According to PBEsol, harmonic, orthorhombic NaHF2 (Pnnm) has a PBEsol highest phonon frequency ω_max of 2090 cm-1, a GGA-PBEsol frequency of the leading phonon instability (negative, 0 if absent) of 0 cm-1, a PBEsol frequency of the lowest zone-center optical mode (imaginary given as negative) of 76 cm-1 and a vibrational heat capacity at 298 K from PBEsol harmonic phonon calculations of 68.4 J/(mol K). As measured, NaHF2 (R-3m) has a heat capacity of 75 J/(mol K) (298.15 K, evaluated compilation).